trigonal ordered ZnS0.5Se0.5 (#156), +1.6% biaxial strain in the (0001) plane / DFT (PBEsol) / C33: 127.3 GPa / C44: 25.97 GPa / energy relative to the unstrained structure: 3.739 meV per atom / mean in-plane stress (negative in compression): 2.153 GPa / Poisson's ratio (Voigt–Reuss–Hill average): 0.299 / aggregate compressional wave velocity VP: 4.712 km/s
rhombohedral ordered Sc0.75In0.25N (#166), +1.5% uniaxial strain along [1-100], other dimensions held / DFT (PBE) / energy relative to the unstrained structure: 2.937 meV per atom / uniaxial stress (tension positive): 5.504 GPa
orthorhombic FeMgB4 (#55) / DFT (r2SCAN) / theoretical density: 4.04 g/cc / cohesive energy Ec: 5.40 eV atom⁻¹ / electronic DOS g(EF): 0.014 per eV per atom
W2Al3 (I4/mmm) / DFT (r2SCAN) / product of resistivity and electron mean free path along the c direction: 17.86 10⁻¹⁶ Ω m²
monoclinic Rb4GeO4 (#14) / DFT (r2SCAN) / cell volume per atom: 20.8 Å³/atom [experiment: volume = 20.65 Å³/atom (diffraction)]
triclinic Bi2Ba3Si3O12 (#2) / HSEsol / theoretical smallest direct band-gap energy Eg,dir: 4.44 eV / bandgap calculated with spin–orbit coupling (SOC): 4.23 eV / theoretical density: 5.74 g/cc / E_compound − E_competing phases: 25 meV per atom
cubic CuPt3 (#221), on the lattice of Au3Cu / DFT (PBEsol) / intrinsic resistivity at 300 K: 13.1 μΩ cm
anatase TiO2 (#141), +2% biaxial strain in the (001) plane, other dimensions held / GW (G0W0 from PBE) / theoretical energy band gap: 3.39 eV [experiment: unstrained TiO2 (anatase, I41/amd): band gap = 3.2 eV]
Ta3CoB3 (Cmcm) / DFT (r2SCAN) / net spin moment: 0.00 μB/atom
monoclinic InBi2SbTe6 (#8), 2D slab, 2 layers / rSCAN (remark: doubtful) / surface ionization potential: 5.00 eV
tetragonal Ge2SiC (#115), -1.5% biaxial strain in the (001) plane / r²SCAN+rVV10 / cell volume per atom: 16.1 Å³/atom
cubic Ni2TiB (#225) / SevenNet-0 (machine-learned potential) / lowest q = 0 optical phonon frequency ν_opt (minus sign if imaginary): 139.7 cm^-1
tetragonal LiClO4 (#82) / DFT (r2SCAN) / theoretical density: 1.94 g/cc / E_compound − E_competing phases: 73 meV per atom / cohesive energy Ec: 3.01 eV atom⁻¹ [experiment: LiClO4 (Pnma): density = 2.4 g/cm³]
hexagonal Sc3In (P63/mmc) / DFT (r2SCAN) / net spin moment: 0.47 μB/atom [experiment: saturation moment per atom = 0.0413 μB]
GaBP2 (P3m1) / PET-MAD-S 1.6 (machine-learned potential) (remark: without LO-TO splitting) / ω_max(Γ): 713 cm^-1
monoclinic MnAgRbO3 (#11) / r²SCAN+U / largest site-resolved magnetic moment: 2.60 Bohr magnetons / saturation magnetic polarisation Js: 0.00 T / energy by which FM order is favored over the best competing order: -68 meV per magnetic atom